| Formula | Symmetry | System | Theory | Remark | Result | observed |
|---|---|---|---|---|---|---|
| OsAsP | No. 10 | - | evGW0 | - | computed bandgap energy 1.02 eV | - |
| KAu2As | No. 129 | - | r2SCAN | - | E_f -0.43 eV atom⁻¹ | - |
| LiRhO2 | No. 141 | - | r2SCAN+rVV10 | - | E_f -1.36 eV atom⁻¹ | - |
| CsZnAs | No. 194 | - | r2SCAN+rVV10 | - | computed E_P at the smallest direct gap 6.58 eV | - |
| AlAsSe3 | No. 36 | - | r2SCAN+rVV10 | - | average in-plane hole effective mass 0.50 m_e | - |
| Al4P3As | No. 160 | - | PBEsol | - | average volume per atom 21.1 Å3/atom | - |
| Zr2BeSi | No. 38 | - | r2SCAN | - | mass density 5.34 g/cm³; energy relative to the most stable decomposition products 7 meV atom⁻¹; E_coh 5.64 eV atom⁻¹; electronic DOS g(E_F) 0.57 per eV per atom | - |
| HfTiZr2N4 | No. 187 | superlattice with a 1 + 1 repeat | r2SCAN | - | near-Fermi-level density of states (DOS, window half-width ≈ 0.4 eV) 0.290 states/eV per atom | - |
| AgAlCl4 | No. 12 | sheet, layer count 2 | PBE+D3(BJ) | - | cleaving energy 0.22 J m-2 | - |
| cassiterite (SnO2) | - | under an applied pressure of 1.5 GPa | GLLB-SC | - | directionally averaged hole effective mass (harmonic mean) 1.790 m_e | - |
| cubic antiperovskite Ca3NSb | - | fixed Ca3NBi cell | PBEsol | - | average electron effective mass 0.15 m_e | - |
| Na3As | No. 185 | - | DD-r2SCANH with spin-orbit coupling | - | minimum direct energy gap less the fundamental gap with the dielectric-dependent hybrid DD-r²SCANH 0.00 eV | - |
| Ruddlesden–Popper antiperovskite Li7O2Br3 | - | - | DD-r2SCANH with spin-orbit coupling | - | minimum direct energy gap less the fundamental gap with the dielectric-dependent hybrid DD-r²SCANH 0.20 eV | - |
| Al5InP3As3 | No. 8 | - | MACE-MPA-0 (machine-learned potential) | - | polycrystalline shear modulus in the Voigt-Reuss-Hill approximation 35.72 GPa; modulus of elasticity (Hill average) 93.85 GPa | - |
| CsLiCl2 | P4/nmm | - | r2SCAN+rVV10 | - | total magnetic moment per atom 0.00 μ_B/atom | - |
| TaNb3P4 | No. 5 | - | PBE | - | E_f -1.03 eV atom⁻¹ | - |
| Te5O4F22 | I4/mmm | - | r2SCAN | - | mass density 2.84 g/cm³; energy relative to the most stable decomposition products 18 meV atom⁻¹; E_coh 3.31 eV atom⁻¹ | - |
| TlTiCl3 | No. 15 | element: Ti | PBEsol+U+V (U and V by linear response) | - | largest atomic magnetic moment from PBEsol+U+V 1.53 μ_B | - |
| B2 ScMg | No. 221 | - | r2SCAN | - | near-Fermi-level density of states (DOS, window half-width ≈ 0.2 eV) 1.066 states/eV per atom; Fermi-surface average of v_F 3.611 10⁵ m/s; free-carrier plasma energy averaged over all directions 4.514 eV; bulk resistivity × MFP, directional mean 10.04 10⁻¹⁶ Ω m² | - |
| Na2CdSe2 | P3m1 | - | r2SCAN+rVV10 | - | mass density 4.28 g/cm³; energy relative to the most stable decomposition products 32 meV atom⁻¹; E_coh 2.84 eV atom⁻¹ | - |
| t-LiFeO2 | No. 33 | - | r2SCAN | - | maximum altermagnetic spin splitting 0.13 eV; average altermagnetic spin splitting 0.020 eV; energy by which the lowest altermagnetic ordering is favored over its best non-AM competitor 72.0 meV per magnetic atom | - |
| Pt2Ge6Ir2S7 | Cmc21 | - | r2SCAN | - | hole large-polaron effective mass 0.698 m_e; Fröhlich polaron coupling constant α_h of valence-band holes 0.38; large-polaron binding energy E_p (holes) 12.4 meV; mean LO-phonon energy E_LO 32 meV; electronic dielectric constant used for the polaron calculation 12.75; static dielectric constant ε_0 in the Fröhlich polaron model 17.6 | - |
| rock salt SnTe | No. 225 | - | LDA | - | average volume per atom 30.5 Å3/atom | volume 31.55 Å³/atom (diffraction) |
| NaBaP | No. 189 | - | G0W0 with the Wannier-Mott model (from r2SCAN) | with the binding by the Wannier-Mott model | computed optical band gap (G0W0-BSE) 1.78 eV | - |